DFT results

## dibismuth tetroxide (C2/c, #15), +3% biaxial strain parallel to (001), zero out-of-plane strain
HSE06 results
calculated smallest direct gap: 2.079 eV
expt.: unstrained BiO2 (C2/c): optical gap = 2.0 eV (at an unstated temperature)

## Cs3AgH4 (Imm2)
N12-SX results
calculated smallest direct gap: 2.991 eV

## C3H6MoN2O6 (P21/m, #11)
HSE06 results
calculated smallest direct gap: 4.155 eV

## CH3N3O2S (P-1, #2)
DSH results
calculated smallest direct gap: 8.287 eV

## CuPbAsO4 (P-1, #2), under biaxial strain of +0.75% in the (001) plane
LDA results
remark: doubtful: a label or description may not fit the structure that was computed
calculated smallest direct gap: 2.036 eV

## GeSi5 (I-4m2, #119)
HSE06 results
calculated smallest direct gap: 1.194 eV

## CsGaS2 (R-3m, #166), same cell size and shape as CsScS2
HSE06 results
calculated smallest direct gap: 2.311 eV

## ScInS3 (P21/m, #11), +1.5% strain along [010], no Poisson relaxation
HSE06+D3 results
calculated smallest direct gap: 2.908 eV
energy relative to the unstrained cell: 1.886 meV/atom
uniaxial stress, positive in tension: 1.365 GPa

## La4S2TeSeH4 (C2/m, #12), under biaxial strain of +1.5% in the (010) plane
LDA (VWN) results
calculated smallest direct gap: 1.864 eV

## GaO (Imm2)
HSE06 results
calculated smallest direct gap: 2.834 eV

## ordered Cd0.125Zn0.875Se (P3m1, #156)
BLYP results
calculated smallest direct gap: 0.664 eV

## MgScNO (P4/mmm, #123), at 10 gigapascals
r2SCAN results
calculated smallest direct gap: 1.198 eV

## InSbSe3 (Cmc21, #36), +3% strain along [100], no Poisson relaxation
Hartree-Fock results
calculated smallest direct gap: 5.961 eV
expt.: unstrained InSbSe3 (Pnma): band gap = 0.92 eV (optical measurement)

## ordered Hg0.2Zn0.8Se0.2Te0.8 (Cm, #8), at 4.5 gigapascals
B1WC results
calculated smallest direct gap: 1.542 eV

## RhTeBr (P21/m), sheet, 1 layer
r²SCAN+rVV10 results
calculated smallest direct gap: 0.984 eV

## Na2AgSb (Cmcm, #63)
evGW0@r²SCAN results
calculated smallest direct gap: 1.133 eV

## CaLi4Sb2 (R-3m, #166)
HSE06 results
calculated smallest direct gap: 2.185 eV
hole mass (harmonic mean over directions): 0.278 m_e

## C7H11NO5 (P-1, #2), +2% uniaxial strain parallel to [010]
r²SCAN+D3(BJ) results
calculated smallest direct gap: 3.031 eV

## rhombohedral germanium(II) telluride, sheared by +5.4% between the [11-20] and [1-100] axes
HSE06 results
calculated smallest direct gap: 1.067 eV

## CsRb3P2F10 (Pmm2)
DD-PBE0 results
calculated smallest direct gap: 8.570 eV

## GaAl3N3P (Amm2, #38), at 10 gigapascals
HSE06 results
calculated smallest direct gap: 0.341 eV

## Au3NbSe2Te2 (Cmm2, #35)
PBEsol results
calculated smallest direct gap: 1.151 eV

## Zn3SeTe2 (P63mc)
r²SCAN50 results
calculated smallest direct gap: 3.995 eV

## LiSr2CuBi2 (P-6m2, #187)
HSE06 results
calculated smallest direct gap: 0.416 eV
hole mass (harmonic mean over directions): 0.066 m_e